[r²SCAN+rVV10] Br6 Na3 Pd1 [R3̄]: states at the Fermi level = 0.55 per eV per atom
[AM05] Pd1 Zr1 [P4/nmm], in the TaPd lattice (remark: doubtful): mean Fermi velocity = 3.551 10⁵ m/s
[r2SCAN meta-GGA] Am1 F12 Zr2 [C2/m]: electrons per atom (filled shells, Am 6d) = 1.1, band centre from the valence band top (filled shells, Am 6d) = -3.77 eV, electrons per atom (filled shells, Am 5f) = 5.5, band centre from the valence band top (filled shells, Am 5f) = -1.23 eV, electrons per atom (filled shells, Zr 4d) = 1.4, band centre from the valence band top (filled shells, Zr 4d) = -3.91 eV
[PBEsol, with the gap widened to HSE06's] ErTeI [Pmmn] (remark: 4f levels left out): electronic permittivity with the gap widened to HSE06's = 6.0, static permittivity with the gap widened to HSE06's = 13.2
[r²SCAN+rVV10] Al1 I1 Te1(0 1 0) surface [Pnnm]: surface energy = 0.10 J/m2
[r²SCAN shifted to the HSE06 gap] H2 Po1 Sr2 [I4/mmm]: refractive index at long wavelengths = 2.39, electronic permittivity = 5.70, refractive index at 589 nm = 2.61, birefringence at long wavelengths = 0.001, birefringence at 589 nm = 0.033, onset of direct absorption at 1 per μm = 2.66 eV
[r2SCAN meta-GGA] Mg3Ir2CuIn3 [P-62m]: absorption of a small sphere in water (400 to 700 nm) = 19 μm²/μm³, absorption of a small sphere in water (700 to 1350 nm) = 3.5 μm²/μm³
[r2SCAN meta-GGA] Ho2O3 [Ia-3]: volume = 14.6 Å³/atom [measured: volume 14.80 Å³/atom (diffraction)]
[r2SCAN meta-GGA] Sc3Mg3Co [Fd-3m]: mean Bader basin volume (Sc) = 14.9 Å³, mean Bader basin volume (Mg) = 23.8 Å³, mean Bader basin volume (Co) = 35.8 Å³
[r2SCAN meta-GGA] Al1 Pt5 Y1 [P4/mmm]: interband ε2 (0.5 eV) = 18, interband ε2 (0.75 eV) = 26, interband ε2 (1 eV) = 28, interband ε2 (1.25 eV) = 25, interband ε2 (1.5 eV) = 27, interband ε2 (2 eV) = 22
[r2SCAN meta-GGA] ScTaMn4 [R3m]: interband ε2 (3 eV) = 18, interband ε2 (5 eV) = 9.8
[r2SCAN meta-GGA] TiNbNi6 [P-6m2]: volume = 11.7 Å³/atom
[r2SCAN meta-GGA] bismuth tetroxide (BiO₂) [C2/c], for T = 300 K: frequency below which heat is carried (50%) = 47 cm-1, frequency below which heat is carried (90%) = 163 cm-1
[r²SCAN+U] CoMn2(PO4)3 [P-1]: magnetic moment = 0.17 μB/atom
[r2SCAN meta-GGA] As5 Co1 Ti10 [I422]: formation energy = -0.88 eV/atom
[r²SCAN+rVV10] W(111)/single-layer WS₂ contact (remark: the sheet didn't stay whole): unrelaxed work of separation = 1.674 J/m², spacing = 2.018 Å, work function of the contact = 4.226 eV, change of vacuum level on adding the sheet = 0.326 eV
[HSE06 hybrid DFT] Al3 K1 P4 Sn1 [R3m]: calculated least direct gap = 2.14 eV
[PET-MAD-S 1.6 (machine-learned potential)] RbBrCl2 [R-3m]: lowest optical phonon at the zone centre (negative if imaginary) = 58.37 cm⁻¹
[r2SCAN meta-GGA] fransoletite (Ca₃Be₂(HPO₄)₂(PO₄)₂·4H₂O): energy above hull = 0.0 meV/atom, cohesive energy = 4.98 eV/atom, density = 2.56 g/cm³ [measured: density 2.53 g/cm³ (fransoletite, X-ray cell)]
[r²SCAN+U] Ba3 Fe3 Nb1 O14 Si2 [P321]: rms displacement along one axis at 298 K (Ba) = 0.090 Å, rms displacement along one axis at 298 K (Fe) = 0.080 Å, rms displacement along one axis at 298 K (Nb) = 0.080 Å, rms displacement along one axis at 298 K (Si) = 0.077 Å, rms displacement along one axis at 298 K (O) = 0.107 Å
[r²SCAN+U] Bi2 Co1 Mn1 O6 [C2/c]: Curie Weiss temperature = 192 K
[r2SCAN meta-GGA] O6 Rh1 Sc1 Sr2 [Fm3̄m]: nearest neighbours (Rh–O) = 1.93 Å, nearest neighbours (Sc–O) = 2.05 Å, nearest neighbours (Sr–O) = 2.82 Å
[r2SCAN meta-GGA] Ca1 Cr1 Cu1 S3 [P2₁/m]: elastic constant (C44) = 37.5 GPa, elastic constant (C55) = 36.9 GPa, elastic constant (C66) = 52.6 GPa, elastic constant (C15) = -10.3 GPa, elastic constant (C25) = -3.2 GPa, elastic constant (C35) = 10.0 GPa
[r²SCAN+rVV10 shifted to the HSE06 gap] Au1 O4 V1 [Cc]: refractive index at long wavelengths = 2.22, electronic permittivity = 4.92, refractive index at 589 nm = 2.34, birefringence at long wavelengths = 0.542, birefringence at 589 nm = 0.649, Abbe number = 12